Simulation summary

Task: estimate the r2SCAN shifted to the HSE06 gap result for Cs2S2O6 in P63mc.
Answer: refractive index at long wavelengths 1.60, electronic permittivity 2.55, refractive index at 589 nm 1.61, birefringence at long wavelengths 0.005, birefringence at 589 nm 0.001 and Abbe number 58
Measurements on it find a refractive index of 1.5438 (at 589 nm, along c).

Task: estimate the r2SCAN+rVV10 shifted to the HSE06 gap result for BaAuTeF in P4/nmm.
Answer: refractive index at long wavelengths 2.73, electronic permittivity 7.47, refractive index at 589 nm 3.12, birefringence at long wavelengths 0.221, birefringence at 589 nm 0.428 and onset of direct absorption at 1 per μm 1.90 eV

Task: estimate the r2SCAN+U shifted to the HSE06 gap result for Na3Mn(BO3)(PO4) in P21/m.
Answer: refractive index at long wavelengths 1.65, electronic permittivity 2.71, refractive index at 589 nm 1.67, birefringence at long wavelengths 0.190, birefringence at 589 nm 0.220 and Abbe number 30

Task: estimate the r2SCAN shifted to the HSE06 gap result for K2TlYO4 in P2/m.
Answer: refractive index at long wavelengths 1.97, electronic permittivity 3.90, refractive index at 589 nm 2.05, birefringence at long wavelengths 0.121, birefringence at 589 nm 0.148 and Abbe number 14

Q: What does r2SCAN+rVV10 shifted to the HSE06 gap give for Pb4CdTe5 in I4/mmm?
A: The refractive index at long wavelengths is 4.57, the electronic permittivity is 20.9, the refractive index at 589 nm is 6.73, the birefringence at long wavelengths is 0.092, the birefringence at 589 nm is 0.311 and the onset of direct absorption at 1 per μm is 1.39 eV.

Q: What does r2SCAN+U+rVV10 shifted to the HSE06 gap give for NaHgMnCl6 in C2/c?
A: The refractive index at long wavelengths is 1.97, the electronic permittivity is 3.88, the refractive index at 589 nm is 2.46, the birefringence at long wavelengths is 0.295, the birefringence at 589 nm is 0.953 and the onset of direct absorption at 1 per μm is 2.07 eV.

Q: What does r2SCAN+rVV10 shifted to the HSE06 gap give for BaCeCuSe2S in Cmcm?
A: The refractive index at long wavelengths is 2.34, the electronic permittivity is 5.46, the refractive index at 589 nm is 2.44, the birefringence at long wavelengths is 0.065, the birefringence at 589 nm is 0.077 and the onset of direct absorption at 1 per μm is 3.02 eV.

Task: estimate the r2SCAN+rVV10 shifted to the HSE06 gap result for GeS in P3m1.
Answer: refractive index at long wavelengths 2.77, electronic permittivity 7.67, refractive index at 589 nm 3.04, birefringence at long wavelengths 0.253, birefringence at 589 nm 0.259 and onset of direct absorption at 1 per μm 2.78 eV
When GeS (Pnma) is measured, the refractive index is 3.267 (at 589 nm) and the electronic permittivity is 14.8 (along c).

Task: estimate the r2SCAN+rVV10 shifted to the HSE06 gap result for CuZnBr3 in C2/m.
Answer: refractive index at long wavelengths 1.94, electronic permittivity 3.76, refractive index at 589 nm 1.99, birefringence at long wavelengths 0.058, birefringence at 589 nm 0.070 and Abbe number 24

Q: What does r2SCAN+rVV10 shifted to the HSE06 gap give for 2H-CrS2 in P63/mmc?
A: The refractive index at long wavelengths is 3.99, the electronic permittivity is 15.9, the refractive index at 589 nm is 4.07, the birefringence at long wavelengths is 1.456, the birefringence at 589 nm is 1.210 and the onset of direct absorption at 1 per μm is 1.13 eV.

Q: What does r2SCAN+rVV10 shifted to the HSE06 gap give for Fr2RbSbBr6 in Fm-3m?
A: The refractive index at long wavelengths is 1.89, the electronic permittivity is 3.56, the refractive index at 589 nm is 1.97, the Abbe number is 14, the onset of direct absorption at 1 per μm is 3.57 eV and the theoretical onset above band gap is 0.00 eV.

Q: What does r2SCAN+U shifted to the HSE06 gap give for CaCo2(PO4)2 in C2/c?
A: The refractive index at long wavelengths is 1.69, the electronic permittivity is 2.86, the refractive index at 589 nm is 1.71, the birefringence at long wavelengths is 0.017, the birefringence at 589 nm is 0.019 and the Abbe number is 56.

Q: What does r2SCAN shifted to the HSE06 gap give for Cs2LiIn3F12 in R-3m?
A: The refractive index at long wavelengths is 1.45, the electronic permittivity is 2.11, the refractive index at 589 nm is 1.46, the birefringence at long wavelengths is 0.023, the birefringence at 589 nm is 0.025 and the Abbe number is 77.

Q: What does r2SCAN+rVV10 shifted to the HSE06 gap give for Rb2SnBr3Cl in Immm?
A: The refractive index at long wavelengths is 2.06, the electronic permittivity is 4.24, the refractive index at 589 nm is 2.12, the birefringence at long wavelengths is 0.376, the birefringence at 589 nm is 0.260 and the onset of direct absorption at 1 per μm is 1.58 eV.

Q: What does r2SCAN shifted to the HSE06 gap give for La5Y11O24 in P1?
A: The refractive index at long wavelengths is 1.91, the electronic permittivity is 3.65, the refractive index at 589 nm is 1.94, the birefringence at long wavelengths is 0.005, the birefringence at 589 nm is 0.006 and the Abbe number is 41.

Q: What does r2SCAN shifted to the HSE06 gap give for ordered Hg0.5Zn0.5S2C2N2 in I-4?
A: The refractive index at long wavelengths is 1.95, the electronic permittivity is 3.79, the refractive index at 589 nm is 2.02, the birefringence at long wavelengths is 0.179, the birefringence at 589 nm is 0.217 and the Abbe number is 17.

Task: estimate the r2SCAN shifted to the HSE06 gap result for Ca2Ta2O7 in C2/m.
Answer: refractive index at long wavelengths 1.79, electronic permittivity 3.22, refractive index at 589 nm 1.82, birefringence at long wavelengths 0.038, birefringence at 589 nm 0.040 and Abbe number 43

Q: What does r2SCAN shifted to the HSE06 gap + spin-orbit coupling give for Sr2BiTaO6 in P4mm?
A: The refractive index at long wavelengths is 2.18, the electronic permittivity is 4.74, the refractive index at 589 nm is 2.42, the birefringence at long wavelengths is 0.245, the birefringence at 589 nm is 0.640 and the onset of direct absorption at 1 per μm is 2.33 eV.

Q: What does r2SCAN+rVV10 shifted to the HSE06 gap give for HgTe in P3221?
A: The refractive index at long wavelengths is 3.73, the electronic permittivity is 13.9, the refractive index at 589 nm is 5.81, the birefringence at long wavelengths is 0.406, the birefringence at 589 nm is 1.577 and the onset of direct absorption at 1 per μm is 1.20 eV.
As measured, HgTe (F-43m) has a refractive index of 3.7. As measured, HgTe (phase not stated) has an electronic permittivity of 15.2 (77 K, reflectance).

Task: estimate the r2SCAN+U shifted to the HSE06 gap result for La3Al2TiO9 in C2/m.
Answer: refractive index at long wavelengths 2.19, electronic permittivity 4.81, refractive index at 589 nm 2.36, birefringence at long wavelengths 0.054, birefringence at 589 nm 0.244 and onset of direct absorption at 1 per μm 1.78 eV

Task: estimate the r2SCAN+rVV10 shifted to the HSE06 gap result for C2H4Cl2Pt in P-1.
Answer: refractive index at long wavelengths 1.94, electronic permittivity 3.75, refractive index at 589 nm 1.99, birefringence at long wavelengths 0.278, birefringence at 589 nm 0.309 and Abbe number 25

Q: What does r2SCAN+U shifted to the HSE06 gap give for NiCoV4O12 in P1?
A: The refractive index at long wavelengths is 2.16, the electronic permittivity is 4.66, the refractive index at 589 nm is 2.27, the birefringence at long wavelengths is 0.150, the birefringence at 589 nm is 0.169 and the Abbe number is 14.

Task: estimate the r2SCAN shifted to the HSE06 gap result for LuScN2 in R-3m.
Answer: refractive index at long wavelengths 3.01, electronic permittivity 9.04, refractive index at 589 nm 3.48, birefringence at long wavelengths 0.013, birefringence at 589 nm 0.017 and onset of direct absorption at 1 per μm 1.73 eV

Q: What does r2SCAN shifted to the HSE06 gap give for NaTaO3 in Cmcm?
A: The refractive index at long wavelengths is 2.07, the electronic permittivity is 4.30, the refractive index at 589 nm is 2.14, the birefringence at long wavelengths is 0.003, the birefringence at 589 nm is 0.003 and the Abbe number is 24.

Q: What does r2SCAN shifted to the HSE06 gap give for Mg3ZnO4 in Pm-3m?
A: The refractive index at long wavelengths is 1.79, the electronic permittivity is 3.19, the refractive index at 589 nm is 1.81, the Abbe number is 50, the onset of direct absorption at 1 per μm is 5.30 eV and the theoretical onset above band gap is 1.09 eV.

Task: estimate the r2SCAN+rVV10 shifted to the HSE06 gap result for Cu3(SeO3)2I2 in C2/m.
Answer: refractive index at long wavelengths 2.25, electronic permittivity 5.08, refractive index at 589 nm 2.55, birefringence at long wavelengths 0.530, birefringence at 589 nm 0.858 and onset of direct absorption at 1 per μm 2.44 eV

Task: estimate the r2SCAN+rVV10 shifted to the HSE06 gap result for Ag2MnP2S6 in C2/c.
Answer: refractive index at long wavelengths 2.48, electronic permittivity 6.15, refractive index at 589 nm 2.61, birefringence at long wavelengths 0.322, birefringence at 589 nm 0.379 and Abbe number 15

Task: estimate the r2SCAN shifted to the HSE06 gap result for LiCuF6 in C2/c.
Answer: refractive index at long wavelengths 2.18, electronic permittivity 4.76, refractive index at 589 nm 2.59, birefringence at long wavelengths 0.089, birefringence at 589 nm 0.133 and onset of direct absorption at 1 per μm 2.50 eV

Task: estimate the r2SCAN+rVV10 shifted to the HSE06 gap result for LuTeBr in Pmmn.
Answer: refractive index at long wavelengths 2.43, electronic permittivity 5.89, refractive index at 589 nm 2.64, birefringence at long wavelengths 0.316, birefringence at 589 nm 0.482 and onset of direct absorption at 1 per μm 2.93 eV

Q: What does r2SCAN shifted to the HSE06 gap + spin-orbit coupling give for Tl2BiCuCl6 in I4mm?
A: The refractive index at long wavelengths is 2.42, the electronic permittivity is 5.83, the refractive index at 589 nm is 3.06, the birefringence at long wavelengths is 0.009, the birefringence at 589 nm is 0.021 and the onset of direct absorption at 1 per μm is 2.15 eV.

Task: estimate the r2SCAN shifted to the HSE06 gap result for Ba4Mg3H14 in P-62m.
Answer: refractive index at long wavelengths 1.91, electronic permittivity 3.66, refractive index at 589 nm 1.98, birefringence at long wavelengths 0.027, birefringence at 589 nm 0.033 and Abbe number 19

Task: estimate the r2SCAN+rVV10 shifted to the HSE06 gap result for Ce3Au3Bi4 in I-43d.
Answer: refractive index at long wavelengths 5.05, electronic permittivity 25.5, refractive index at 589 nm 4.57, onset of direct absorption at 1 per μm 0.92 eV, theoretical onset above band gap 0.09 eV and onset of direct absorption at 10 per μm 1.14 eV